orthorhombic K3WF8 (Cmc2_1) | r2SCAN+U | net magnetic moment: 0.08 μB/atom
cubic KIrIn3 (Pm-3m) | r²SCAN | reflectance (450 nm): 48 % | reflectance (550 nm): 45 % | reflectance (633 nm): 44 % | reflectance (650 nm): 43 %
monoclinic Na2BaCuV2O8 (C2/c) | r²SCAN | mean on site force constant (Na): 49 N/m | mean on site force constant (Ba): 98 N/m | mean on site force constant (Cu): 188 N/m | mean on site force constant (V): 807 N/m | mean on site force constant (O): 230 N/m
Ga2RhC4O4Cl7 (P-1) | r2SCAN+rVV10 | calculated band gap: 2.28 eV
orthorhombic LaPtZn2Ge (Imm2) | r²SCAN | reflectance (450 nm): 45 % | reflectance (550 nm): 47 % | reflectance (633 nm): 52 % | reflectance (650 nm): 54 %
CaAg2GeF8 (Cmmm), (010) surface, 3.8 Å film | r²SCAN | surface electron affinity: 3.82 eV
trigonal Ga2AlAs3 (P31m) | PBEsol | lowest optical phonon at the zone centre (negative if imaginary): 57.86 cm⁻¹
monoclinic Rb2TbYS4 (P2/m) | r2SCAN+rVV10 | electron density of states mass: 1.3 m_e | effective density of conduction states at 300 K: 3.5e+19 per cm³ | distance to the next conduction band: 0.00 eV | hole mass: 0.90 m_e | hole density of states mass: 1.8 m_e | effective density of valence states at 300 K: 6e+19 per cm³
hexagonal Y4C2BiSb (P-6m2) | r²SCAN | mean interband ε2 from 800 to 2500 nm: 16
hexagonal Rb3P (P6_3/mmc) | r2SCAN+rVV10 | electron density of states mass: 0.17 m_e | effective density of conduction states at 300 K: 1.7e+18 per cm³ | distance to the next conduction band: 2.12 eV | hole mass: 2.5 m_e | hole density of states mass: 5.1 m_e | effective density of valence states at 300 K: 2.9e+20 per cm³
4H-ZnS (P63mc), at 2.5 GPa | Stillinger-Weber (force field) | volume: 19.2 Å³/atom; vs observed: ZnS (4-layer polytype, P63mc) at ambient pressure: volume = 19.81 Å³/atom (diffraction)
monoclinic YRhZn11 (C2/m) | r²SCAN | absorption of a small sphere in water (400 to 700 nm): 15 μm²/μm³ | absorption of a small sphere in water (700 to 1350 nm): 3.8 μm²/μm³
monoclinic Nd2(CN2)S2 (C2/m) | r2SCAN shifted to the HSE06 gap (remark: 4f levels left out) | onset of direct absorption at 1 per μm: 3.94 eV | calculated onset above band gap: 0.18 eV | onset of direct absorption at 10 per μm: 4.12 eV | direct absorption at 589 nm: 0.00 per μm | efficiency of an ideal solar cell 0.5 μm thick by direct absorption: 0.1 %
monoclinic Fe2CoPt6Ni3 (C2/m) | optB88-vdW | net magnetic moment: 1.05 μB/atom
Ba2FeScO5 (Cmc21) | r2SCAN+U | largest spin moment within a sphere: 3.66 μB | best other order less best altermagnet: -89 meV per magnetic atom
Ti2Ta3B6 (Cmmm) | r²SCAN | elastic constant (C11): 597 GPa | elastic constant (C12): 105 GPa | elastic constant (C13): 162 GPa | elastic constant (C22): 574 GPa | elastic constant (C23): 136 GPa | elastic constant (C33): 507 GPa
monoclinic Pd5Ag (C2/m), ε_biax = +2% in the (001) plane | LDA | density of states within about 0.2 eV of the Fermi level: 1.672 states/eV per atom | energy relative to the unstrained cell: 11.46 meV/atom | mean in-plane stress, positive in tension: 5.953 GPa
triclinic Tl2Sb2O(PO4)2 (P-1) | G0W0 with spin-orbit coupling | calculated band gap: 4.79 eV
tetragonal BaCa4S5 (I4/mmm), (001) slab | r²SCAN | surface energy: 0.35 J/m2
Cu5AgZn2 (Amm2) | r²SCAN | volume: 12.7 Å³/atom
trigonal Ba2NH (P-3m1) | vdW-DF2 | volume: 25.2 Å³/atom; vs observed: Ba2NH (R-3m): volume = 23.97 Å³/atom (293 K, diffraction)
hexagonal Ta2Ru3VN6 (P-6m2) | PBEsol | volume: 10.0 Å³/atom
rhombohedral Y2IrSe (R-3m) | r²SCAN | states at the Fermi level per eV per atom of its element (Y 4d): 0.74 | states at the Fermi level per eV per atom of its element (Ir 5d): 0.19 | states at the Fermi level per eV per atom of its element (Se 4p): 0.14
tetragonal CrMnCo2 (I4/mmm) | r²SCAN | plasma frequency: 3.06 eV | rms Fermi velocity: 2.45 ×10⁵ m/s | resistivity times mean free path: 14.2 ×10⁻¹⁶ Ω m² | lowest plasma frequency: 1.44 eV | highest plasma frequency: 3.60 eV | resistivity times mean free path along best axis: 10.4 ×10⁻¹⁶ Ω m²